Simulation summary

When electrons in AgRhS2 (P21/m) is calculated with HSE06 + spin-orbit coupling, the 300 K Seebeck coefficient when doped to 1e+18 carriers per cubic centimeter is -510 uV/K, the 300 K Seebeck coefficient when doped to 1e+19 carriers per cubic centimeter is -314 uV/K, the 300 K Seebeck coefficient when doped to 1e+20 carriers per cubic centimeter is -132 uV/K and the 300 K Seebeck coefficient when doped to 1e+21 carriers per cubic centimeter is -38 uV/K.

We ran r2SCAN on a monoclinic C<sub>2</sub>Nb<sub>2</sub>Ti(11-1) slab (#15) and found that its work function Φ is 3.42 eV.

We ran r²SCAN+rVV10 on BeSn2N2 (P212121) and found that its magnetic moment is 0.00 μ_B/atom.

We ran DD-RSH-CAM on Zr at the Sc position (Zr<sub>Sc</sub>) in rhombohedral Ba<sub>3</sub>O<sub>9</sub>Sc<sub>4</sub> (#166) (site 6c at 0 0 0.16) and found that its transition level ε(+1/0) measured from the VBM is 5.23 eV, its transition level ε(+1/0) measured down from the CBM is 0.87 eV, its transition level ε(0/−1) measured from the VBM is 5.52 eV and its transition level ε(0/−1) measured down from the CBM is 0.58 eV.

We ran PBEsol on a rhombohedral AlBaMgPd(11-20) slab (#160) (6.7 Å film) and found that its calculated bandgap energy is 0.00 eV.

When tetragonal CaPdSi<sub>3</sub> (#107) is calculated with r2SCAN, the bulk elastic modulus is 99 GPa.

When Si-III (-2% biaxial strain in the (001) plane) is calculated with r2SCAN (remark: metallic, and in good metals electrons carry most of the heat; the lattice part leaves out scattering by electrons, so may be too high), the softest optical mode frequency at q = 0 (negative if unstable) is 170.7 1/cm, the isotropic average of the lattice thermal conductivity tensor at 300 K is 28.74 W m⁻¹ K⁻¹ and the mean phonon thermal conductivity κ<sub>ph</sub> at 300 K, excluding phonon-isotope scattering is 29.53 W m⁻¹ K⁻¹. Measurements on unstrained Si (Ia-3) find a thermal conductivity of 20 W/(m K) (polycrystal, 300 K, measured total).

When ZnSnSbP (Cc) is calculated with r²SCAN+rVV10 and r²SCAN, the C11 is 113 GPa, the C12 is 25.3 GPa, the C13 is 46.3 GPa, the C22 is 113 GPa, the C23 is 46.4 GPa and the C33 is 92.2 GPa.